DFT results

With GGA-PBEsol, we obtain for diamond-cubic Ge a mean coefficient of linear thermal expansion at T = 300 K of 6.331 ppm/K, a mode-averaged Grüneisen parameter at T = 300 K of 0.758, a heat capacity at 300 K under constant pressure of 23.25 J/(mol K) and an entropy S at T = 298.15 K of 32.41 J/(mol K). As measured, it has a linear thermal expansion coefficient of 5.75 10⁻⁶/K (273 to 373 K), a Grüneisen parameter of 0.72 (at normal volume (V/V0 = 1)), a heat capacity of 23.38 J/(mol K) (298 K) and a standard entropy of 31 J/(mol K) (298 K).

Calculations on TlYSe₂ in R3̄m, no. 166 with GGA-PBEsol yield an entropy S at T = 298.15 K of 180.40 J/(mol K).

With a learned potential, quasi-harmonic to first order, at constant pressure, on a structure that the potential relaxed and DFT didn't, we obtain for ZnMnB₄ in Pbam, no. 55 a heat capacity at constant pressure at 300 K by a learned potential of 100.8 J/(mol K).

With a learned potential, harmonic, at constant volume, on a structure that the potential relaxed and DFT didn't, we obtain for Ca₂LiIO₆ in R3̄, no. 148 a harmonic vibrational heat capacity at T = 298 K using a machine-learning force field (MLFF) of 187 J/(mol K).

Calculations on HfTaC₂ in P4/mmm, no. 123 with GGA-PBEsol yield a lowest optical-branch frequency at the BZ center (negative for an imaginary mode) of 163.0 cm⁻¹, a mean coefficient of linear thermal expansion at T = 300 K of 5.382 ppm/K, an α_⊥c(300 K) of 5.561 ppm/K, a linear thermal expansion coefficient parallel to the c axis at 300 K of 5.026 ppm/K, a mode-averaged Grüneisen parameter at T = 300 K of 1.808 and a heat capacity at 300 K under constant pressure of 75.12 J/(mol K). Experiment gives HfTaC2 (alloy, Fm-3m) a linear thermal expansion coefficient of 7.41 10⁻⁶/K (95.7% dense, 298 to 2273 K).

Calculations on antifluorite Be₂B in Fm3̄m, no. 225 with GGA-PBEsol yield a lowest optical-branch frequency at the BZ center (negative for an imaginary mode) of 500.3 cm⁻¹, a mean coefficient of linear thermal expansion at T = 300 K of 8.009 ppm/K, a mode-averaged Grüneisen parameter at T = 300 K of 1.103, a heat capacity at 300 K under constant pressure of 46.47 J/(mol K) and an entropy S at T = 298.15 K of 26.475 J/(mol K).

With PET-OMAD, anharmonic (SCPH), at 300 K (on a structure that the potential relaxed and DFT didn't), we obtain for Cd₄KP₃ in R3̄m, no. 166 (temperature: 300) a V(300 K) from SCPH with an ML potential of 24.23 Å³/atom and a vibrational entropy at 300 K by SCPH in a learned potential of 320.8 J/(mol K). In experiments on it, the volume is 24.20 Å³/atom (200 K, diffraction).

With GGA-PBEsol, we obtain for TaAs₂ in C2/m, no. 12 a lowest optical-branch frequency at the BZ center (negative for an imaginary mode) of 123.9 cm⁻¹, a mean coefficient of linear thermal expansion at T = 300 K of 6.635 ppm/K, a mode-averaged Grüneisen parameter at T = 300 K of 1.324, a heat capacity at 300 K under constant pressure of 70.50 J/(mol K) and an entropy S at T = 298.15 K of 91.29 J/(mol K).

With GGA-PBEsol, we obtain for defect chalcopyrite Ga₂HgS₄ a lowest optical-branch frequency at the BZ center (negative for an imaginary mode) of 59.34 cm⁻¹, a mean coefficient of linear thermal expansion at T = 300 K of 8.716 ppm/K, a mode-averaged Grüneisen parameter at T = 300 K of 0.636, a heat capacity at 300 K under constant pressure of 158.69 J/(mol K) and an entropy S at T = 298.15 K of 225.40 J/(mol K).

Calculations on Pd₃Cs₂Se₅ in R3̄m, no. 166 (element: Cs) with PBEsol, harmonic yield an upper bound over lower bound of the lowest phononic bandgap from DFT-PBEsol (taken as 1 without a gap) of 1.07, a PBEsol zero-point energy of 22.9 meV/atom, a S_vib (298 K, PBEsol) of 448 J/(mol K), a normalized first moment of the Cs partial phonon DOS (PBEsol) of 39 cm⁻¹, a PBEsol ⟨F⟩ of Cs of 13 N/m and a one-dimensional root mean square displacement of cesium atoms at 0 K (PBEsol) of 0.0585 Å.

Calculations on layered RhLiO₂ in R3̄m, no. 166 with GGA-PBEsol yield a mean coefficient of linear thermal expansion at T = 300 K of 15.51 ppm/K, a mode-averaged Grüneisen parameter at T = 300 K of 1.702, a heat capacity at 300 K under constant pressure of 79.20 J/(mol K) and an entropy S at T = 298.15 K of 68.40 J/(mol K).

With PBEsol, quasi-harmonic to first order, at constant pressure, with the electrons' part, if any, we obtain for AlNaS₂ in R3̄m, no. 166 a constant-pressure heat capacity at 300 K calculated with PBEsol of 91.2 J/(mol K).

With PBEsol, quasi-harmonic to first order, at constant pressure, with the electrons' part, if any, we obtain for Pb₂Tl₄TbNa in I4/mmm, no. 139 a constant-pressure heat capacity at 300 K calculated with PBEsol of 209.6 J/(mol K).

Calculations on GaScYN₃ in P3m1, no. 156 with PET-OMAD-S (machine-learned potential) yield a lowest optical-branch frequency at the BZ center (negative for an imaginary mode) of 94.78 cm⁻¹, a mean coefficient of linear thermal expansion at T = 300 K of 11.07 ppm/K, an α_⊥c(300 K) of 10.73 ppm/K, a linear thermal expansion coefficient parallel to the c axis at 300 K of 11.76 ppm/K, a mode-averaged Grüneisen parameter at T = 300 K of 2.159 and a heat capacity at 300 K under constant pressure of 122.64 J/(mol K).

With a learned potential, harmonic, on a structure that the potential relaxed and DFT didn't, we obtain for Sn₂CuTl₃S₆ in P6₃, no. 173 a first phononic band gap edge ratio from a machine-learned interatomic potential (upper/lower, 1 when there is no gap) of 1.13, a ZPE (MLIP) of 29.0 meV/atom and a MLIP vibrational entropy S_vib at 298 K of 474 J/(mol K).

With PBEsol, quasi-harmonic to first order, at constant pressure, we obtain for TcMoZr₈ in P4/m, no. 83 a constant-pressure heat capacity at 300 K calculated with PBEsol of 250 J/(mol K).

Calculations on ZnHfB₂O₆ in R3̄, no. 148 with PBEsol, quasi-harmonic to first order, at constant pressure yield a constant-pressure heat capacity at 300 K calculated with PBEsol of 164 J/(mol K).

With PET-OMAD-S (machine-learned potential), we obtain for gersdorffite (NiAsS) in P2₁3, no. 198 a lowest optical-branch frequency at the BZ center (negative for an imaginary mode) of 110.7 cm⁻¹, a mean coefficient of linear thermal expansion at T = 300 K of 9.958 ppm/K, a mode-averaged Grüneisen parameter at T = 300 K of 1.401, a heat capacity at 300 K under constant pressure of 68.70 J/(mol K) and an entropy S at T = 298.15 K of 80.07 J/(mol K).

With GGA-PBEsol, we obtain for TlYTe₂ in R3̄m, no. 166 a lowest optical-branch frequency at the BZ center (negative for an imaginary mode) of 46.87 cm⁻¹, a mean coefficient of linear thermal expansion at T = 300 K of 17.90 ppm/K, an α_⊥c(300 K) of 14.88 ppm/K, a linear thermal expansion coefficient parallel to the c axis at 300 K of 23.93 ppm/K, a mode-averaged Grüneisen parameter at T = 300 K of 1.553 and a heat capacity at 300 K under constant pressure of 100.40 J/(mol K).

Calculations on cubic SrF₂ in Fm3̄m, no. 225 with GGA-PBEsol yield a lowest optical-branch frequency at the BZ center (negative for an imaginary mode) of 216.5 cm⁻¹, a mean coefficient of linear thermal expansion at T = 300 K of 17.90 ppm/K, a mode-averaged Grüneisen parameter at T = 300 K of 1.684, a heat capacity at 300 K under constant pressure of 69.81 J/(mol K) and an entropy S at T = 298.15 K of 82.08 J/(mol K). As measured, it has a linear thermal expansion coefficient of 18.04 10⁻⁶/K (CaF2 structure, 298 K, X-ray camera), a Grüneisen parameter of 1.65 (high-temperature value, thermal expansion), a heat capacity of 69.9 J/(mol K) (295 K) and a standard entropy of 82.13 J/(mol K) (298 K).

With GGA-PBEsol, we obtain for Pb₃SrTe₄ in Pm3̄m, no. 221 a mean coefficient of linear thermal expansion at T = 300 K of 21.85 ppm/K, a mode-averaged Grüneisen parameter at T = 300 K of 2.337, a heat capacity at 300 K under constant pressure of 206.08 J/(mol K), an entropy S at T = 298.15 K of 427.04 J/(mol K) and an extraordinary minus ordinary refractive index of 0.000.

With PBEsol, harmonic, we obtain for ScRhTe in F-43m (element: Te) an upper bound over lower bound of the lowest phononic bandgap from DFT-PBEsol (taken as 1 without a gap) of 1.18, a PBEsol zero-point energy of 31.4 meV/atom, a S_vib (298 K, PBEsol) of 97.5 J/(mol K), a constant-volume heat capacity at 298 K (PBEsol, harmonic approximation) of 70.5 J/(mol K), a normalized first moment of the Te partial phonon DOS (PBEsol) of 141 cm⁻¹ and a one-dimensional root mean square displacement of tellurium atoms at 298 K (PBEsol) of 0.069 Å.

Calculations on Li3Tl7 in P63mc with PBEsol, quasi-harmonic to first order, at constant pressure, with the electrons' part, if any yield a constant-pressure heat capacity at 300 K calculated with PBEsol of 256 J/(mol K).

Calculations on rock-salt NbC in Fm-3m with r2SCAN with the coupling to phonons yield an electronic specific heat coefficient γ calculated with r2SCAN of 3.30 mJ/(mol K²). Measurements on it find a Sommerfeld coefficient of 3 mJ/(mol K²) (from the normal state's heat capacity, on a pressed powder).

With PET-OMAD-S (machine-learned potential), we obtain for Zn₂CaAs₂ in P3̄m1, no. 164 an entropy S at T = 298.15 K of 179.70 J/(mol K).

With PET-OMAD-S (machine-learned potential), we obtain for zinc-blende GaP in F-43m a mean coefficient of linear thermal expansion at T = 300 K of 4.856 ppm/K, a mode-averaged Grüneisen parameter at T = 300 K of 0.631, a heat capacity at 300 K under constant pressure of 44.02 J/(mol K) and an entropy S at T = 298.15 K of 54.14 J/(mol K). Experiment gives it a linear thermal expansion coefficient of 5.3 10⁻⁶/K (zincblende, 300 K), a Grüneisen parameter of 0.76 (high-temperature value, thermal expansion), a heat capacity of 44.11 J/(mol K) (298.15 K) and a standard entropy of 51 J/(mol K) (cubic).

With PBEsol, harmonic, we obtain for BaAgTeF in P4/nmm, no. 129 a top of the phonon spectrum calculated with PBEsol of 311 cm⁻¹, a GGA-PBEsol frequency of the leading phonon instability (negative, 0 if absent) of 0 cm⁻¹, a lowest Γ-point optical phonon frequency (PBEsol, negative if imaginary) of 35 cm⁻¹ and a constant-volume heat capacity at 298 K (PBEsol, harmonic approximation) of 96.4 J/(mol K).

With PET-OMAD-S (machine-learned potential), we obtain for SnSi₇ in P4̄3m, no. 215 a mean coefficient of linear thermal expansion at T = 300 K of 2.459 ppm/K, a mode-averaged Grüneisen parameter at T = 300 K of 0.366, a heat capacity at 300 K under constant pressure of 166.56 J/(mol K) and an entropy S at T = 298.15 K of 186.72 J/(mol K).

With GGA-PBEsol, we obtain for beta-GaN a mean coefficient of linear thermal expansion at T = 300 K of 3.884 ppm/K, a mode-averaged Grüneisen parameter at T = 300 K of 0.846, a heat capacity at 300 K under constant pressure of 35.60 J/(mol K) and an entropy S at T = 298.15 K of 32.80 J/(mol K). Experiment gives GaN (P63mc) a heat capacity of 35.2 J/(mol K) and a standard entropy of 36.4 J/(mol K) (at 298 K, by low-temperature heat-capacity calorimetry). Experiment gives GaN (hexagonal, P63mc) a linear thermal expansion coefficient of 5.59 10⁻⁶/K.

With PET-OMAD-S (machine-learned potential), we obtain for MoRuTi₂ in P4/mmm, no. 123 a lowest optical-branch frequency at the BZ center (negative for an imaginary mode) of 145.8 cm⁻¹, a mean coefficient of linear thermal expansion at T = 300 K of 7.872 ppm/K, a mode-averaged Grüneisen parameter at T = 300 K of 1.672, a heat capacity at 300 K under constant pressure of 93.24 J/(mol K) and an entropy S at T = 298.15 K of 113.92 J/(mol K).

Calculations on Ni₂LiO₄ in Imma, no. 74 with harmonic phonons (r2SCAN+U, with PBEsol+U's Born charges) yield a S_vib (298 K, r2SCAN+U) of 89.6 J/(mol K), a min ω_ph(q) over cell-doubling q (r2SCAN+U, < 0 if imaginary) of 88 cm⁻¹, an ω_upper/ω_lower of the lowest-lying phonon gap (r2SCAN+U, 1 if none) of 1, a r2SCAN+U maximum zone-center phonon frequency without the nonanalytic correction of 677 cm⁻¹, a largest imaginary phonon frequency (r2SCAN+U, reported as negative, 0 if none) of 0 cm⁻¹ and a lowest ω_opt(Γ) (r2SCAN+U, < 0 if imaginary) of 196 cm⁻¹.

With a learned potential, harmonic, at constant volume, on a structure that the potential relaxed and DFT didn't, we obtain for Ti₃GdH₈ in Pm3̄m, no. 221 (element: H) a harmonic vibrational heat capacity at T = 298 K using a machine-learning force field (MLFF) of 114 J/(mol K).